r2SCAN gives Y3MgAl (Cmcm, No. 63) a volume of 27 Å³ per atom.
PET-OMat-S (machine-learned potential) predicts that PdCuSn4 (P4/mmm) has a volume of 23 Å³ per atom.
r2SCAN gives Pb2SnSiP4 (I-4, No. 82) a volume of 25 Å³ per atom.
Experimentally, BaCu2S2 (Pnma) has a volume of 19.51 Å³/atom (diffraction). PET-OMAD-S (machine-learned potential) gives BaCu2S2 (I41/amd) a volume of 24 Å³ per atom.
r2SCAN gives Dy2CrO6 (C2/c) a volume of 12 Å³ per atom.
r²SCAN+rVV10 gives SrLa3Sb3 (P213) a volume of 33 Å³ per atom.
WC gives TiMoRu2 (P4/mmm, No. 123) (+1.6% biaxial strain in the (100) plane) a volume of 15 Å³ per atom.
PBEsol gives CuAgGa2Br8 (C2, No. 5) (at 3 GPa) a volume of 26 Å³ per atom.
PET-OMat-S (machine-learned potential) gives SrMg2Ag (Cmcm, No. 63) a volume of 27 Å³ per atom.
r2SCAN gives La2Co15Al2 (R-3m, No. 166) a volume of 13 Å³ per atom.
r2SCAN predicts that SrLa2RhO6 (P21/c, No. 14) has a volume of 14 Å³ per atom.
r2SCAN predicts that In5AsSb4 (R-3m) (at 4 GPa) has a volume of 26 Å³ per atom.
r2SCAN predicts that Cr3NbS8 (R-3m, No. 166) has a volume of 19 Å³ per atom.
As measured, CuSeO3 (P21/c) has a volume of 13.36 Å³/atom (diffraction). rVV10 gives CuSeO3 (copper selenite) (P-1, No. 2) (remark: not the ground state) a volume of 14 Å³ per atom.
HSE06 predicts that LaAgAs (P63/mmc, No. 194) has a volume of 24 Å³ per atom.
r2SCAN gives Ti5Ta (P-62m, No. 189) a volume of 17 Å³ per atom.
r²SCAN+rVV10 gives Zn2ReAs3O13 (P-3) a volume of 11 Å³ per atom.
r2SCAN gives ErFeIr (Imma, No. 74) a volume of 17 Å³ per atom.
r2SCAN predicts that Sc2ZrAg (P4/mmm, No. 123) has a volume of 22 Å³ per atom.
r²SCAN+rVV10 predicts that CsAmSe2 (R-3m, No. 166) has a volume of 34 Å³ per atom.
r2SCAN predicts that Sr4Zr3HfO12 (P4/mmm, No. 123) (at 2 GPa) has a volume of 14 Å³ per atom.
r²SCAN+rVV10 gives Ge3Se2S (P-3m1, No. 164) a volume of 23 Å³ per atom.
MACE-MPA-0 (machine-learned potential) gives AgCuAl3 (I4mm, No. 107) a volume of 15 Å³ per atom.
r2SCAN gives Fe2Co3 (I4/mmm, No. 139) a volume of 11 Å³ per atom.